Simulation summary

compound & symmetry & system & method & volume per atom [Å³ per atom] & lab value \\
\hline
YTaB$_4$ & P6/mmm & - & r2SCAN meta-GGA & 10.3 & - \\
CaMg$_2$SnCl$_8$ & P2/m & - & r2SCAN+rVV10 & 24.8 & - \\
scheelite-type CaMoO$_4$ & I4$_1$/a & +2% isotropic strain within the (001) plane & MACE-MPA-0 (machine-learned potential) & 14.1 & unstrained CaMoO4 (I41/a): volume = 12.98 Å³/atom (diffraction) \\
AcZrO$_2$N & Pnma & - & DFT (PBEsol) & 14.4 & - \\
Pb$_2$ScNbO$_6$ & R3 & - & HSE06 hybrid DFT & 13.7 & - \\
Pd$_3$Au$_2$Cd & Cmmm & - & r2SCAN meta-GGA & 16.4 & - \\
ZrPt$_3$Se$_5$Te$_3$ & P3m1 & - & rev-vdW-DF2 & 23.2 & - \\
InSnBSe5 & P-1 & - & r2SCAN+rVV10 & 26.4 & - \\